DFT results

crystal, space group, case, theory, remark, result, observed
GdSi2 deposited on Ge(110), -, -, r²SCAN, -, interface energy per unit area -0.26 J m-2, -
InRhDy, "P-62m, No. 189", -, r²SCAN, -, avg. Im ε_inter for λ from 800 to 2500 nm 46, -
AlCu3Co2Ni6, "Immm, No. 71", -, EAM (force field), -, bulk modulus K 145 GPa, -
Hg5Se4Te, "R3m, No. 160", -, AM05, -, cell volume per atom 31.3 Å³/atom, -
SnPd2Ba2, "Immm, No. 71", -, r²SCAN, -, density of states at the Fermi level with spin-orbit coupling 0.56 per eV per atom, -
PbTiO3/KTa0.5Nb0.5O3 on PbTiO3(001), -, -, a dielectric-dependent hybrid + SOC, this method failed a lab check: barrier for electrons, conduction-band offset (KTa0.5Nb0.5O3 minus PbTiO3) -0.249 eV, -
RhIrBi6, P-1, -, r2SCAN+rVV10, -, computed energy gap 0.00 eV, -
FeRuO4, P21/c, -, r2SCAN+U, -, cell volume per atom 10.5 Å³/atom, -
magnesia (MgO), "Fm-3m, No. 225", -, AM05, without LO-TO splitting, highest phonon wavenumber at q = 0 (without LO–TO splitting) 381 cm^-1, "highest zone-centre phonon = 396 cm⁻¹ (rocksalt, single crystal, 300 K, infrared spectroscopic ellipsometry)"
film of P4_2/mnm TaO2(110) on P6_3mc AlN(11-20), -, -, r2SCAN+rVV10, this method failed a lab check: work of separation, work per unit area to separate the interface into two free surfaces 1.48 J m-2, -
Zn5SSe4, "R3m, No. 160", biaxially strained by +2.4% in the (11-20) plane, r²SCAN, -, computed smallest valence-to-conduction band gap at the same k-point 1.593 eV, "ZnS0.2Se0.8 (P63mc): band gap = 2.84 eV (nanostructure, UV-vis absorption edge)"
amorphous Si0.5B0.22Mg0.18Al0.1O1.21N0.3, -, -, r2SCAN+rVV10, a learned potential made the glass, longitudinal acoustic (LA) sound velocity v_LA 6.58 km/s; shear wave speed 3.77 km/s, -
VPbCsI6, "P1, No. 1", -, r2SCAN+U+rVV10, -, effective mass m_n* for electrons 16° away from the c axis 8.1 m0; m_n* at 6° to the bc-plane normal 11 m0; m_e* at 15° from the (010) plane normal 15 m0, -
CaYRu4, F-43m, -, r²SCAN, -, cell volume per atom 17.9 Å³/atom, -
TiNb2C3, P-3m1, -, r2SCAN with the coupling to phonons, -, electronic specific heat coefficient γ calculated with r2SCAN 6.81 mJ/(mol K²), -
CuLi5F8, "R-3m, No. 166", -, r²SCAN, -, average electron effective mass 5.00 m0, -
Zn2Si2AsP3, "C2, No. 5", -, r²SCAN, -, vibrational free energy at 50 K 50 meV atom⁻¹; vibrational free energy at 100 K 48 meV atom⁻¹; vibrational free energy at 200 K 35 meV atom⁻¹; vibrational free energy at 298 K 14 meV atom⁻¹; vibrational free energy at 600 K -89 meV atom⁻¹; vibrational free energy at 1000 K -285 meV atom⁻¹, -
Ca4BaSe5, "C2/m, No. 12", for T = 300 K, r2SCAN+rVV10, -, phononic part of the thermal conductivity for heat flow along the crystallographic a axis 4.0 W/mK; phonon thermal conductivity along b 5.4 W/mK; κ_lat (c axis) 3.9 W/mK, -
LaSbOTe2, "P4/nmm, No. 129", -, HSE, -, computed energy gap 0.00 eV, -
Ga7InP8, "R3m, No. 160", -, r²SCAN, -, "lowest q = 0 optical phonon frequency ν_opt (minus sign if imaginary) 38.55 cm^-1; mean κ_lat (T = 300 K) 46.91 W/mK; κ_L perpendicular to c at 300 K 56.07 W/mK; lattice thermal conductivity κ_L along c at 300 K 28.60 W/mK; isotopically pure lattice thermal conductivity κ_pure at 300 K, averaged over x, y and z 49.87 W/mK", -
Ta12O33P, "C2, No. 5", -, r²SCAN, -, total spin magnetic moment with spin-orbit coupling 0.84 μB per formula unit, -
C28H20Cl6FeN4, "P-1, No. 2", -, r2SCAN+rVV10, -, "electron effective mass for density of states calculations 8.4 m0; conduction band effective density of states N_c at 300 K 6.1e+20 cm^-3; energy distance from the lowest conduction band to the next 0.09 eV; m*_DOS,h 20 m0; hole effective density of states (Nv) at 300 K 2.3e+21 cm^-3; energy separation ΔE to the next valence band 0.01 eV", -
NiPdGe2Si2, "R-3m, No. 166", -, HISS, -, cell volume per atom 15.3 Å³/atom, -
Ca(SCN)2·4H2O, "P3_221, No. 154", -, r2SCAN+rVV10, -, heat of formation -0.88 eV atom⁻¹, -
RbCdCO3F, "P-6m2, No. 187", -, HSE, -, optical dielectric constant 2.61; index of refraction 1.61; linear birefringence 0.132; normal-incidence reflectance below the band gap 0.055; optical polarizability 8.51 Å³ per formula unit, -
barium hexahydroxocuprate(II) (Ba2Cu(OH)6), "P2_1/c, No. 14", -, r²SCAN, -, C11 75.7 GPa; C12 40.9 GPa; C13 28.7 GPa; C22 81.8 GPa; C23 42.2 GPa; C33 86.3 GPa, -
Cu3YSe3, "R-3, No. 148", -, r²SCAN, -, electron effective mass in the ab plane 0.84 m0; effective electron mass in the c direction 0.92 m0, -
film of Fm-3m MgSe(100) on R-3m NaRhO2(10-14), -, -, r2SCAN+rVV10, -, work per unit area to separate the interface into two free surfaces 0.93 J m-2; shortest interfacial contact distance 2.03 angstrom; interface dipole 0.36 eV, -
Pb5AgCl12, "C2/m, No. 12", -, HSE, -, maximum absolute site-projected moment within Ag spheres 0.41 Bohr magnetons; maximum absolute site-projected moment within Cl spheres 0.12 Bohr magnetons, -
Sr7PoBr12, R-3, -, r2SCAN+rVV10, -, convex hull distance ΔE_hull 84 meV atom⁻¹; E_coh 3.97 eV atom⁻¹; ρ_calc 3.65 g/cm^3; formation energy with SOC -2.259 eV atom⁻¹, -
rutile TiO2, P42/mnm, vacancy of O next to a vacancy of Ti, r²SCAN, sensitive to the host's soft mode; the host may rearrange around v_O–v_Ti(+2); a lower state of v_O–v_Ti(+2) may be missing; the host may rearrange around v_Ti(0), association energy (isolated defects minus complex) for (v(O)–v(Ti))²⁺ formed from v(O)²⁺ + v(Ti)⁰ 0.59 eV, -
ZrAg4Se4, "I-42m, No. 121", free carriers (electrons), HSE06 + SOC, -, (PF/τ)_max (300 K) 2.4 ×10¹⁰ W/(m K² s); (PF/τ)_max (600 K) 6.6 ×10¹⁰ W/(m K² s); (PF/τ)_max (900 K) 12 ×10¹⁰ W/(m K² s), -